DFT results

rVV10 run on NbSe2Br2 [#2] finished: volume = 27 Å³ per atom; vs experiment: volume 26.08 Å³/atom (293 K, diffraction)
r²SCAN run on yttrium cobalt gallium germanide (Y2Co4GaGe3) [#115] finished: magnetic moment = 0.0 μB per atom
HSE06 run on HgPb2S2I2 [#12] finished: calculated band gap = 2.9 eV
PBEsol run on yttrium osmium silicide (YOsSi3) [#107], (110) slab finished: surface energy = 1.8 J/m²
r2SCAN+rVV10 run on radium magnesium sulfide (RaMgS2) [#59] finished: calculated least direct gap = 2.83 eV, calculated band gap with spin-orbit coupling = 2.83 eV
r²SCAN run on NaTaN2 [R-3m] finished: mean Bader basin volume (Na) = 7.9 Å³, mean Bader basin volume (Ta) = 9.8 Å³, mean Bader basin volume (N) = 14.9 Å³
HSE06 run on barium lanthanum tin oxide (Ba4LaSn3O12) [#229], neutral Ar interstitial, 40-atom cell, from the pure elements (remark: doubtful: it includes the strain energy of another functional's geometry) finished: formation energy = 5.0 eV
r2SCAN+U run on Ti7MnSr5Ba3O24 [#8] finished: magnetic moment = 0.0 μB per atom
r2SCAN+rVV10 run on thallium yttrium indium bromide (TlYIn2Br6) [#146] finished: hole mass (in the ab plane) = 3.8 m_e, hole mass (along c) = 2.6 m_e
r²SCAN run on MoCrGa [I4mm] finished: formation energy = 0.0 eV per atom
r2SCAN+rVV10 run on barium copper silver phosphide (Ba2CuAgP2) [#187] finished: interband ε2 (0.5 eV) = 0.02, interband ε2 (0.75 eV) = 0.03, interband ε2 (1 eV) = 0.45, interband ε2 (1.25 eV) = 1.5, interband ε2 (1.5 eV) = 3.1, interband ε2 (2 eV) = 13
r²SCAN run on niobium silicide (NbSi) [#63], (010) slab, top layer Nb, then Si finished: outer atoms move out from slab middle (Nb) = -0.09 Å
r²SCAN run on Ag3Zn2Al2 [P-1] finished: elastic constant (C44) = 52.3 GPa, elastic constant (C55) = 32.7 GPa, elastic constant (C66) = 26.0 GPa, elastic constant (C14) = -0.6 GPa, elastic constant (C15) = -0.2 GPa, elastic constant (C16) = -0.1 GPa
HSE06 run on SrCa7Mn5Ti3O22 [P1] finished: calculated band gap = 1.5 eV
PBEsol+DMFT run on W-Mo-Cr compound WMo2Cr [#216], (110) slab, 6.5 Å film finished: largest lasting moment of a d shell in the paramagnet = 1.820 μB, largest instantaneous moment of a d shell = 2.741 μB, mass enhancement of the quasiparticles = 2.012
PBEsol run on Ir-Co-Zn compound Ir2CoZn [#160], (11-20) slab, 6.7 Å film finished: magnetic moment = 0.5 μB per atom
r²SCAN run on lanthanum nickel zinc germanide (La2Ni4ZnGe3) [#115] finished: calculated band gap = 0.0 eV
SevenNet-0 (machine-learned potential) run on lutetium niobium oxide (LuNbO4) [#63] finished: bulk modulus = 67 GPa
HSE12s run on Zr2TiNb2N5 [I4mm], (110) surface, 8.8 Å film (remark: doubtful: it includes the strain energy of another functional's geometry) finished: surface energy = 1.3 J/m²
LDA run on zirconium niobium titanium silicide (Zr2NbTiSi4) [#6] finished: density of states within about 0.2 eV of the Fermi level = 0.450 states/eV per atom
PBEsol+DMFT run on V-Ru compound VRu3 [#221] finished: largest lasting moment of a d shell in the paramagnet = 0.147 μB, largest instantaneous moment of a d shell = 1.836 μB, mass enhancement of the quasiparticles = 1.227
HSE06 with spin–orbit coupling run on Bi2TeO6 [#64], electrons as charge carriers finished: highest power factor over relaxation time (300 K) = 2.6 ×10¹⁰ W/(m K² s), highest power factor over relaxation time (600 K) = 7.1 ×10¹⁰ W/(m K² s), highest power factor over relaxation time (900 K) = 14 ×10¹⁰ W/(m K² s)
r²SCAN run on Sc-Co-Ni-Pd compound Sc4CoNi2Pd [#166] finished: plasma frequency = 2.73 eV, rms Fermi velocity = 3.10 ×10⁵ m/s, resistivity times mean free path = 22.5 ×10⁻¹⁶ Ω m², lowest plasma frequency = 1.92 eV, highest plasma frequency = 3.05 eV, resistivity times mean free path along best axis = 18.7 ×10⁻¹⁶ Ω m²
r²SCAN run on La-Ir-Zn-Pd compound La4Ir4Zn3Pd [#10] finished: volume = 19 Å³ per atom
r2SCAN+DMFT at 600 K with a fixed double counting run on ruthenium antimonide (RuSb) [#62], double counting: fixed, bands: r2scan, kelvin: 600 finished: magnetic ions' share of the states at the poorer edge of the gap by DMFT, taken as 0 if there is no gap or a wide band sets it = 0.00 %
PBEsol run on VSc2PO8 [#119], at 6 GPa finished: calculated band gap = 2.9 eV; vs experiment: ScV0.5P0.5O4 (alloy, I41/amd) at ambient pressure: band gap 3.46 eV (295 K, diffuse reflectance)
PBEsol run on B1 YN finished: shear modulus (Hill average) = 128.7 GPa, Young's modulus (Hill average) = 308.6 GPa, elastic constant C11 = 348.2 GPa, elastic constant C12 = 82.40 GPa, elastic constant C44 = 125.9 GPa, Poisson's ratio (Hill average) = 0.199
HSE06 run on strontium manganese oxide (Sr7Mn4O15) [#14] finished: calculated band gap = 3.9 eV
mBEEF run on Y2CoNi4Ge3 [P-4m2] finished: density of states within about 0.2 eV of the Fermi level = 0.578 states/eV per atom, spin polarisation near the Fermi level = -20.40 %, largest spin moment on one atom = 1.889 μB
r2SCAN+U+rVV10 run on sodium lithium iron chloride (NaLiFe2Cl8) [#119] finished: magnetic moment = 0.0 μB per atom
r2SCAN+rVV10 run on tantalum nickel selenide (TaNiSe3) [#40] finished: field gradient Vzz (Ni) = -3.67 ×10²¹ V/m², field gradient's asymmetry (Ni) = 0.35, quadrupole coupling size (Ni) = 14.4 MHz, highest NQR line (Ni) = 7.34 MHz, field gradient Vzz (Ta) = 9.17 ×10²¹ V/m², field gradient's asymmetry (Ta) = 0.68
r²SCAN run on Sc-Mg-Cu compound Sc2Mg2Cu3 [#166] finished: mean Bader charge (Sc) = 1.48 e, mean Bader charge (Mg) = 1.38 e, mean Bader charge (Cu) = -1.91 e